compound, symmetry, case, theory, remark, result, observed
halite (NaCl), -, P = 4 GPa, PBEsol, without LO-TO splitting, top zone-centre optical mode 220 1/cm, "NaCl (Fm-3m): highest zone-centre phonon 164 cm⁻¹ (film, far-infrared transmission)"
ReSi2O3(PO4)3, P-1, -, DD-r2SCANH with spin-orbit coupling, -, difference between the lowest direct and fundamental band gaps (E_dir − Eg) in DD-r2SCANH 0.02 eV, -
rock-salt TiN, -, ε_biax = +1% in the (110) plane, PBEsol, without LO-TO splitting, top zone-centre optical mode 528 1/cm, -
Na2Zr5Se8, C2/m, -, r2SCAN, -, volume 22.3 Å^3/atom, -
alpha-MgH2, P42/mnm, at 5 GPa, rev-vdW-DF2, -, volume 9.5 Å^3/atom, MgH2 (P42/mnm) at ambient pressure: volume 10.27 Å³/atom (diffraction)
TiAgAl2, P4/mmm, -, PBEsol, -, lowest Γ-point phonon frequency excluding acoustic modes (imaginary reported as negative) 150.9 1/cm; phonon resistivity ρph perpendicular to c at T = 300 K 14.89 uOhm cm; phonon-induced electrical resistivity in the c direction at 300 K 9.537 uOhm cm; total EPC strength λ 0.208; electron mean free path at 300 K 12.03 nm, -
beta1-Cu3Al, Fm-3m, "+2.4% (001) biaxial strain, out-of-plane dimension fixed", PBEsol, -, lowest Γ-point phonon frequency excluding acoustic modes (imaginary reported as negative) 141.5 1/cm, -
Na6SiWO8, P2, -, PBEsol, -, computed lowest direct bandgap 3.059 eV, -